Computed values

Formula & Symmetry & Case & Theory & Result & observed \\
\hline
Nb3AsN & Pm-3m & - & PBEsol+DMFT & Sommerfeld coefficient 3.945 mJ/(mol K²) & - \\
tetragonal As2Co2La & I4/mmm & - & r2SCAN & E_hull 59 meV/atom; cohesive energy 4.58 eV per atom; electronic DOS g(EF) 0.50 per eV per atom; Sommerfeld constant without mass enhancement 5.90 mJ/(mol K²); mass density 7.83 g/cc & - \\
rhombohedral Ag2GaRuSc4 & R-3m & - & PBEsol+DMFT & Sommerfeld coefficient 12.312 mJ/(mol K²) & - \\
NiIr3Ga3 & Cmmm & - & r2SCAN & E_hull 81 meV/atom; cohesive energy 5.25 eV per atom; electronic DOS g(EF) 0.46 per eV per atom; Sommerfeld constant without mass enhancement 7.63 mJ/(mol K²); mass density 13.83 g/cc; energy of formation including the spin-orbit interaction -0.293 eV per atom & - \\
monoclinic At3Ba & P21/m & - & r2SCAN+rVV10 & E_hull 4 meV/atom; electronic DOS g(EF) 0.12 per eV per atom; Sommerfeld constant without mass enhancement 1.08 mJ/(mol K²); mass density 6.84 g/cc; energy of formation including the spin-orbit interaction -1.259 eV per atom & - \\
MgPtCuIn & F-43m & - & r2SCAN & E_hull 63 meV/atom; cohesive energy 3.88 eV per atom; electronic DOS g(EF) 0.28 per eV per atom; Sommerfeld constant without mass enhancement 2.60 mJ/(mol K²); mass density 10.18 g/cc; energy of formation including the spin-orbit interaction -0.439 eV per atom & - \\
WRu4Al3 & I4/mmm & (100) surface, 4.2 Å film & PBEsol+DMFT & Sommerfeld coefficient 28.368 mJ/(mol K²) & - \\
CaLaMg14 & P-6m2 & - & r2SCAN & E_hull 100 meV/atom; cohesive energy 1.85 eV per atom; electronic DOS g(EF) 0.41 per eV per atom; Sommerfeld constant without mass enhancement 15.5 mJ/(mol K²); mass density 2.14 g/cc & - \\
Ta2Ir5Fe & Amm2 & - & PBEsol+DMFT & Sommerfeld coefficient 18.896 mJ/(mol K²) & - \\
orthorhombic B2Ru & - & - & PBEsol with the coupling to phonons & Sommerfeld coefficient 1.99 mJ/(mol K²) & Sommerfeld coefficient = 1.65 mJ/(mol K²) (from 0.085 to 3 K, from the heat capacity, on a polycrystal) \\
orthorhombic AuCa3Pd3 & Cmcm & - & r2SCAN & E_hull 44 meV/atom; cohesive energy 3.85 eV per atom; electronic DOS g(EF) 0.36 per eV per atom; Sommerfeld constant without mass enhancement 5.95 mJ/(mol K²); mass density 6.78 g/cc; energy of formation including the spin-orbit interaction -0.709 eV per atom & - \\
monoclinic IrRuY4 & P21/c & - & r2SCAN & E_hull 60 meV/atom; cohesive energy 5.47 eV per atom; electronic DOS g(EF) 0.47 per eV per atom; Sommerfeld constant without mass enhancement 6.72 mJ/(mol K²); mass density 6.82 g/cc; energy of formation including the spin-orbit interaction -0.476 eV per atom & - \\